B1 NaBr by PET-OMAD-S (machine-learned potential) -> average linear thermal expansion coefficient at 300 K 40.68 ×10⁻⁶ K⁻¹, Grüneisen parameter at 300 K 1.658, heat capacity at constant pressure (300 K) 51.56 J/(mol K), S_298.15 86.88 J/(mol K) [expt.: linear thermal expansion coefficient = 43 10⁻⁶/K (NaCl type), Grüneisen parameter = 1.56, heat capacity = 51.38 J/(mol K) (298 K), standard entropy = 86.8 J/(mol K) (298.15 K, evaluated compilation)]